{"formula": "YI3", "sg": "R-3", "case": "free carriers (electrons)", "xc": "HSE06 with spin–orbit coupling", "Seebeck coefficient at 900 K (doping 1e+18 per cm³) [μV/K]": -786, "Seebeck coefficient at 900 K (doping 1e+19 per cm³) [μV/K]": -587, "Seebeck coefficient at 900 K (doping 1e+20 per cm³) [μV/K]": -388, "Seebeck coefficient at 900 K (doping 1e+21 per cm³) [μV/K]": -189}
{"formula": "1L-SnSe/1L-MoS2", "xc": "r2SCAN+rVV10", "binding energy [meV/Å²]": 20.85, "spacing [Å]": 3.282, "interface dipole [eV]": -0.179}
{"formula": "FeCoRuGa", "sg": "F-43m", "xc": "DFT-r2SCAN", "log moment slope with log volume": 0.54, "hydrostatic bulk modulus [GPa]": 211}
{"formula": "CdIn4Sb4Se", "sg": "R3m", "case": "free carriers (electrons)", "xc": "HSE06 with spin–orbit coupling", "Seebeck coefficient at 900 K (doping 1e+18 per cm³) [μV/K]": -103, "Seebeck coefficient at 900 K (doping 1e+19 per cm³) [μV/K]": -110}
{"formula": "Pd2B", "sg": "Pnnm", "xc": "DFT-r2SCAN", "plasma energy [eV]": 5.8, "root mean square Fermi speed [×10⁶ m/s]": 0.79, "states of both spins at Fermi level [per eV per atom]": 0.27, "electron phonon coupling lambda": 0.33, "transport electron phonon coupling": 0.35, "phonon energy below which half of the transport coupling lies [meV]": 11}
{"formula": "AgTaS3", "sg": "Cmcm", "case": "V_Ag defect, under the most favorable growth conditions for the defect", "xc": "r2SCAN with HSE06 band edges", "formation energy with Fermi level at valence band top (charge 0) [eV]": 0.41, "formation energy with Fermi level at valence band top (charge -1) [eV]": 0.43}
{"formula": "Ag2MgSnSe4", "sg": "I-4", "case": "mobile holes (h⁺)", "xc": "r2SCAN with spin–orbit coupling", "remark": "The undoped crystal's own electrons and holes change the coefficient by 10 μV/K or more up to 10¹⁹ per cm³ at 900 K, and the second set's often at heavier doping and lower temperature too. Those values hang on the gap, and on giving electrons and holes the same relaxation time. r2SCAN usually makes a gap too narrow. HSE06 gives these bands a gap of 1.27 eV", "highest power factor over relaxation time (300 K) [×10¹⁰ W/(m K² s)]": 8.6, "highest power factor over relaxation time (600 K) [×10¹⁰ W/(m K² s)]": 26, "highest power factor over relaxation time (900 K) [×10¹⁰ W/(m K² s)]": 41}
{"formula": "Ti3Ir3Al2", "sg": "R3m", "xc": "DFT-r2SCAN", "shear modulus [GPa]": 117, "Young's modulus [GPa]": 296, "Poisson ratio": 0.26, "density [g/cm³]": 11, "hydrostatic bulk modulus [GPa]": 208, "universal anisotropy index": 0.09}
{"formula": "Tl2S (0001) surface", "sg": "P-3m1", "xc": "r2SCAN+rVV10", "surface ionization energy [eV]": 3.7}
{"formula": "ordered Sn0.5Ge0.5S", "sg": "Pmc2_1", "xc": "HSE06 with spin–orbit coupling", "undoped conductivity over relaxation time (a, 600 K) [×10¹⁸ per Ω m s]": 2.1e-05, "undoped conductivity over relaxation time (a, 900 K) [×10¹⁸ per Ω m s]": 0.0025, "undoped conductivity over relaxation time (b, 600 K) [×10¹⁸ per Ω m s]": 2.2e-05, "undoped conductivity over relaxation time (b, 900 K) [×10¹⁸ per Ω m s]": 0.0026, "undoped conductivity over relaxation time (c, 900 K) [×10¹⁸ per Ω m s]": 0.0026}
{"formula": "Ba2TiS4", "sg": "Pnma", "case": "F on S's site, site 4c at 0.19 0.25 0.4, in the growth that favours it most", "xc": "r2SCAN+rVV10 with HSE06 band edges", "remark": "further charges may be stable", "formation energy with Fermi level at valence band top (charge +1) [eV]": -0.98, "formation energy with Fermi level at valence band top (charge 0) [eV]": 1.42, "formation energy with Fermi level at valence band top (charge -1) [eV]": 5.30}
{"formula": "CsAg3SeS", "sg": "P3m1", "xc": "r2SCAN+rVV10", "mean Bader charge (Cs) [e]": 0.81, "mean Bader charge (Ag) [e]": 0.19, "mean Bader charge (Se) [e]": -0.62, "mean Bader charge (S) [e]": -0.75}
{"formula": "SbCl3F6", "sg": "Cmce", "measured": "volume = 18.11 Å³/atom (130 K, diffraction)", "xc": "r2SCAN+rVV10", "volume [Å³ per atom]": 17}
{"formula": "La2OTe2", "sg": "Ibam", "xc": "r2SCAN+rVV10", "energy above hull [meV/atom]": 45, "cohesive energy [eV/atom]": 5.83, "density [g/cm³]": 6.50, "formation energy with spin-orbit coupling [eV/atom]": -2.564}
{"formula": "MnSb2S4", "sg": "Pnma", "case": "at 300 K", "xc": "DFT-r2SCAN", "median speed (heat carriers along the best direction) [km/s]": 1.6, "median lifetime (heat carriers along the best direction) [ps]": 6.3}
{"formula": "ordered ZnTe0.5Se0.5", "sg": "P3m1", "case": "V_Zn defect, Wyckoff site 1a, (x, y, z) = (0, 0, 0), atomic chemical potentials minimizing the defect formation energy", "xc": "r2SCAN+rVV10 with HSE06 band edges", "remark": "further charges may be stable", "formation energy with Fermi level at valence band top (charge -2) [eV]": 2.26}
{"formula": "MgCrF5", "sg": "C2/c", "xc": "r2SCAN+U", "remark": "without LO-TO splitting", "highest zone-center phonon [cm⁻¹]": 663}
{"formula": "SrTiSiO5", "sg": "C2/c", "case": "Nb_Ti defect", "xc": "DD-RSH-CAM", "remark": "further charges may be stable", "transition level above valence band (+1/0) [eV]": 4.43, "transition level below conduction band (+1/0) [eV]": 1.72}
{"formula": "Sc6MnP2", "sg": "P-62m", "xc": "DFT-r2SCAN", "volume [Å³ per atom]": 20}
{"formula": "HfRh2Si2", "sg": "I4/mmm", "xc": "DFT-r2SCAN", "states at the Fermi level [per eV per atom]": 0.34}
{"formula": "beta-PtO2", "sg": "Pnnm", "case": "(110) surface, 6.4 Å film", "xc": "HSE12", "remark": "doubtful: it includes the strain energy of another functional's geometry", "surface energy [J/m²]": 1.7}
{"formula": "Ag3Cu3P2S8", "sg": "P1", "case": "H_i defect, under the most favorable growth conditions for the defect", "xc": "r2SCAN with HSE06 band edges", "formation energy with Fermi level at valence band top (charge +1) [eV]": 0.67, "formation energy with Fermi level at valence band top (charge 0) [eV]": 2.27, "formation energy with Fermi level at valence band top (charge -1) [eV]": 3.11}
{"formula": "MgCdSeS", "sg": "Pmm2", "case": "-1.5% biaxial strain in the (001) plane", "xc": "r2SCAN+D4", "calculated band gap [eV]": 1.2}
{"formula": "CsAlTe3 (100) surface", "sg": "P2_1/c", "xc": "the study of adsorption in HSE06+D4 (starting from r2SCAN+rVV10's structures)", "adsorption energy of H by HSE06+D4 [eV]": 1.03}
{"formula": "Mg2Tl", "sg": "P-62m", "xc": "DFT-r2SCAN", "mean Bader charge (Mg) [e]": 1.40, "mean Bader charge (Tl) [e]": -2.80}
{"formula": "Co3IrSb4P4", "sg": "P1", "xc": "DFT-r2SCAN", "formation energy [eV per atom]": -0.4}
{"formula": "Th2O2S", "sg": "I4/mmm", "xc": "DFT-r2SCAN", "largest atomic moment [μB]": 0.10, "magnetisation [T]": 0.09, "size of the spin polarisation at Fermi level [%]": 7}
{"formula": "L21 Mn2VAl", "xc": "DFT-r2SCAN", "volume [Å³ per atom]": 14}
{"formula": "ZnBe2S3", "sg": "Fdd2", "case": "holes", "xc": "HSE06 with spin–orbit coupling", "Seebeck coefficient at 900 K (doping 1e+18 per cm³) [μV/K]": 730, "Seebeck coefficient at 900 K (doping 1e+19 per cm³) [μV/K]": 532, "Seebeck coefficient at 900 K (doping 1e+20 per cm³) [μV/K]": 336, "Seebeck coefficient at 900 K (doping 1e+21 per cm³) [μV/K]": 155}
{"formula": "Ag2CuAsO4", "sg": "P1", "xc": "DFT-r2SCAN", "largest Pockels coefficient [pm/V]": 21.8, "largest n3r [pm/V]": 347, "largest n3r over the permittivity along the field [pm/V]": 31.1}
{"formula": "Sc5Ge4 (100) surface", "sg": "Pnma", "case": "outermost layer 2 Sc, subsurface Ge", "xc": "DFT-r2SCAN", "work function [eV]": 3.3}
{"formula": "MnSe2I12", "sg": "C2/m", "xc": "r2SCAN+U+rVV10", "site moments (Mn) [μB]": 4.48}